{"compound": "orthorhombic NaFeO2", "space_group": "Pna21, orthorhombic", "method": "r2SCAN+U", "magnetic moment [Bohr magnetons per atom]": 0.0, "measured": "NaFeO2 (R-3m): saturation moment per atom 1.25 μB (in a saturating field, pulsed-field magnetization to 25 T)"}
{"compound": "tetragonal Co4GeSi", "space_group": "P4/mmm, tetragonal", "method": "DFT-LDA", "magnetic moment [Bohr magnetons per atom]": 0.1}
{"compound": "trigonal Li2PbSiO4", "space_group": "P3121, trigonal", "method": "r2SCAN meta-GGA", "magnetic moment [Bohr magnetons per atom]": 0.0}
{"compound": "monoclinic TlVF4", "space_group": "P21/m, monoclinic", "method": "r2SCAN+U", "magnetic moment [Bohr magnetons per atom]": 0.0}
{"compound": "triclinic Cu2MnV3(PO4)6", "space_group": "P1, triclinic", "method": "r2SCAN+U", "magnetic moment [Bohr magnetons per atom]": 0.2}
{"compound": "VS", "space_group": "P63/mmc", "method": "r2SCAN meta-GGA", "magnetic moment [Bohr magnetons per atom]": 0.0}
{"compound": "L12-ordered Pt3Ni", "method": "DFT (PBEsol)", "magnetic moment [Bohr magnetons per atom]": 0.2}
{"compound": "orthorhombic Ni3Rh13", "space_group": "Amm2, orthorhombic", "method": "r2SCAN meta-GGA", "magnetic moment [Bohr magnetons per atom]": 0.0}
{"compound": "PtPd3Ni4", "space_group": "I4/mmm", "method": "DFT-LDA", "magnetic moment [Bohr magnetons per atom]": 0.5}
{"compound": "monoclinic BaYCoMnO5", "space_group": "Cm, monoclinic", "method": "r2SCAN+U", "magnetic moment [Bohr magnetons per atom]": 0.2}
{"compound": "cubic Fe7InN2", "space_group": "Fm-3m, cubic", "system": "+1.5% biaxial strain in the (001) plane", "method": "HISS", "remark": "doubtful", "magnetic moment [Bohr magnetons per atom]": 1.8}
{"compound": "Fe2SiO4", "space_group": "Pnma", "method": "r2SCAN+D4", "remark": "in its own antiferromagnetic order", "magnetic moment [Bohr magnetons per atom]": 0.0}
{"compound": "VBr2·2H2O", "space_group": "C2/m", "method": "r2SCAN+U+rVV10", "magnetic moment [Bohr magnetons per atom]": 0.0}
{"compound": "orthorhombic CoPtFe", "space_group": "Imm2, orthorhombic", "method": "DFT (PBEsol)", "magnetic moment [Bohr magnetons per atom]": 1.6}
{"compound": "orthorhombic BaCu3O4", "space_group": "Cmmm, orthorhombic", "system": "+1.5% uniaxial strain along [001]", "method": "HSE06 hybrid DFT", "remark": "doubtful", "magnetic moment [Bohr magnetons per atom]": 0.1}
{"compound": "orthorhombic RuCu5Pd3", "space_group": "Imm2, orthorhombic", "method": "DFT (PBEsol)", "magnetic moment [Bohr magnetons per atom]": 0.1}
{"compound": "cubic Ba2MgMnO6", "space_group": "Fm-3m, cubic", "method": "HSE06 hybrid DFT", "magnetic moment [Bohr magnetons per atom]": 0.1}
{"compound": "monoclinic YCrSiO5", "space_group": "C2/c, monoclinic", "method": "r2SCAN meta-GGA", "magnetic moment [Bohr magnetons per atom]": 0.0}
{"compound": "orthorhombic CeAl2N3", "space_group": "Cmc21, orthorhombic", "method": "r2SCAN meta-GGA", "remark": "the magnetic order is undecided", "magnetic moment [Bohr magnetons per atom]": 0.0}
{"compound": "tetragonal Ni9Ga2S2", "space_group": "I-4m2, tetragonal", "method": "r2SCAN meta-GGA", "magnetic moment [Bohr magnetons per atom]": 0.0}
{"compound": "GdFe6Ga6", "space_group": "Immm", "method": "r2SCAN meta-GGA", "magnetic moment [Bohr magnetons per atom]": 0.5, "measured": "Gd0.076923Fe0.461538Ga0.461538 (alloy, Immm): saturation moment per atom 0.34 μB (5 K, SQUID)"}
{"compound": "A15 V3Si", "space_group": "Pm-3n", "method": "r2SCAN meta-GGA", "magnetic moment [Bohr magnetons per atom]": 0.2}
{"compound": "monoclinic RuCo2Ni2Al5", "space_group": "Cm, monoclinic", "system": "(11-20) surface, 6.1 Å film", "method": "DFT (PBEsol)", "magnetic moment [Bohr magnetons per atom]": 0.0}
{"compound": "VSe", "space_group": "P63/mmc", "system": "+1.6% uniaxial strain along [1-100]", "method": "DFT (PBEsol)", "remark": "not the ground state", "magnetic moment [Bohr magnetons per atom]": 1.0}